A 2D sheet of MgSn2O3 (Cmme, #67) (2-layer) was studied in PBE+D3(BJ), where its cleaving energy equals 0.38 J/m2.

Within r²SCAN, CsHgIrF6 (Imma, #74) is found to have a volumetric mass density of 6.51 g/cm3, a decomposition energy (negative if stable) of 65 meV atom⁻¹ and a cohesive energy (E_coh) of 3.43 eV per atom.

Ti6In2H (P-3m1) was studied in r2SCAN with the coupling to phonons, where its r2SCAN Sommerfeld coefficient equals 21.59 mJ/(mol K²).

Within PBE, YCuAsH (P3m1, #156) is found to have a volumetric mass density of 6.35 g/cm3 and a cohesive energy (E_coh) of 4.01 eV per atom.

Within PBEsol, Reuss's bound at 300 K, BaTa2O6 (P-31m) is found to have a PBEsol Reuss bulk modulus KR at 300 K of 80.7 GPa.

Within PET-MAD-S 1.6 (machine-learned potential), Al3P2As (I-4m2) is found to have an E_f of -0.69 eV per atom.

Within PBEsol, SbPS4 (I-4, #82) (remark: doubtful) is found to have a direction-averaged optical dielectric constant of 12.58 and a direction-averaged n(0) of 3.547.

Within PBEsol, a film with its surfaces parallel to the (110) planes of SiO2 (thickness ≈ 12 Å, S substituted for the outermost O) is found to have a calculated minimum direct band gap of 3.152 eV.

Within HSE06, TlAlO3 (Pnma, #62) is found to have an E_f of -1.80 eV per atom.

K2Mg(CO3)2 (R-3m) was studied in r2SCAN+rVV10, where its volumetric mass density equals 2.86 g/cm3 and its cohesive energy (E_coh) equals 5.40 eV per atom. As measured, K2Mg(CO3)2 (R-3m) has a density of 2.671 g/cm³ (single crystal).

Within r2SCAN+rVV10, BaBi2Te4 (I-42d, #122) is found to have an E_f of -0.69 eV per atom.

Within PBE+D3(BJ), 6H-SiC (P63mc) (started as P63mc) (remark: doubtful: it includes the strain energy of another functional's geometry) is found to have an E_f of -0.29 eV per atom. When SiC (P63mc) is measured, the formation enthalpy is -65.2 kJ/mol (6H, 298 K).

hexagonal HfRuP was studied in r²SCAN, where its volumetric mass density equals 11.55 g/cm3, its decomposition energy (negative if stable) equals 14 meV atom⁻¹, its cohesive energy (E_coh) equals 6.49 eV per atom and its Fermi-level density of states equals 0.70 per eV per atom.

wolframite NiWO4 was studied in r2SCAN+U, where its E_f equals -1.94 eV per atom. In the lab, NiWO4 (P2/c) shows a formation enthalpy of -270.9 kcal/mol (298 K).

CaIr2P2 (P3_221, #154) was studied in r2SCAN+rVV10, averaged at 300 K, where its mean hole effective mass mh* equals 0.90 mₑ.

Within PBEsol, NaScIrH6 (F-43m, #216) is found to have a net magnetization of 0.00 μB per atom.

Within GW (G0W0 from PBE), cubic BaSnO3 (Pm-3m, #221) (P = 20 GPa) is found to have a calculated band gap of 3.90 eV. Experiment gives BaSnO3 (perovskite, Pm-3m) at ambient pressure a band gap of 3.1 eV.

Within HSE06, CsScSe2 (R-3m, #166) is found to have a calculated band gap of 2.16 eV.

Th2CN (I4_1/amd, #141) was studied in PBEsol, where its mean linear thermal expansion coefficient at 300 K (full QHA, PBEsol) equals 5.9 ppm/°C, its proportion of the expansion from γ > 0 modes offset by γ < 0 modes at 300 K in PBEsol equals 2 % and its mean αK_T from 300 to 1000 K (PBEsol) equals 2.97 MPa/K.

Within r2SCAN+U fit to orders, Cu2CoCl4 (I-42m, #121) is found to have a magnon band width W_mag (fit to spin configurations) of 0.000 meV, a paramagnetic Curie temperature θp by total-energy mapping of magnetic orders of -2 K, a magnon velocity from energy mapping of 0.3 km s⁻¹ and a MFA antiferromagnetic transition temperature T_N by energy-mapping analysis of 2 K.

RbPt2 (Fd-3m, #227) was studied in r²SCAN, where its net magnetization equals 0.00 μB per atom.

fcc Ir (Fm-3m) (+1.5% biaxial strain in the (001) plane) was studied in r²SCAN, where its bulk resistivity at room temperature equals 5.3 μΩ-cm. When unstrained Ir (Fm-3m) is measured, the resistivity is 4.71 μΩ cm (wrought metal).

antiperovskite Rb3OBr was studied in HSE06, where its calculated minimum direct band gap equals 1.61 eV.

Within r2SCAN+rVV10, CdP4 (P2_1/c, #14) is found to have a volumetric mass density of 3.85 g/cm3, a decomposition energy (negative if stable) of -30 meV atom⁻¹ and a cohesive energy (E_coh) of 3.24 eV per atom. In the lab, it shows a density of 3.9 g/cm³ (monoclinic).

cubic Laves phase YRh2 was studied in MACE-MPA-0 (machine-learned potential), where its cell volume per atom equals 18.3 Å^3/atom. As measured, it has a volume of 17.49 Å³/atom (diffraction).

LiBr(ClO2) (C2/m, #12) was studied in r2SCAN+D4, where its volumetric mass density equals 2.61 g/cm3.

beta-cristobalite-type GeO2 (I-42d, #122) was studied in PBEsol, where its lowest zone-center optical phonon frequency (negative if imaginary) equals 140.3 1/cm, its lattice thermal conductivity at 300 K, averaged over x, y and z equals 10.05 W/m·K, its in-plane (⊥ c) lattice thermal conductivity at 300 K equals 11.06 W/m·K, its phonon thermal conductivity along the c-axis at 300 K equals 8.040 W/m·K and its Tr(κL)/3 at 300 K with zero isotopic mass variance equals 10.18 W/m·K. Measurements on GeO2 (P42/mnm) find a thermal conductivity of 52.9 W/(m K) (film, 1100 nm, along c, 300 K, time-domain thermoreflectance).

Within r²SCAN, InTeCl (P3m1, #156) is found to have a CBM effective mass of 0.22 mₑ.

Within r2SCAN, averaged at 300 K, inverse spinel Zn2SnO4 (Imma, #74) is found to have a mean hole effective mass mh* of 2.26 mₑ.

A film with its surfaces parallel to the (001) planes of NaAsF6 (slab thickness of about 8 Å, surface indexed in the ordered cell) was studied in LDA, where its conduction band minimum below the vacuum level equals 5.11 eV.

Within HSE06, NaCaBiO3 (P3_1, #144) is found to have a calculated band gap of 3.37 eV.

Ba2HfSbO6 (R3m, #160) (gap: G0W0, wavelength: 589, thickness: 500) was studied in r2SCAN with independent particles and G0W0's gap, at 589 nm, where its real part of the refractive index at 589 nm (provided the direct gap exceeds the photon energy) equals 2.13 and its Δn at 589 nm (for hν < direct Eg) equals 0.029.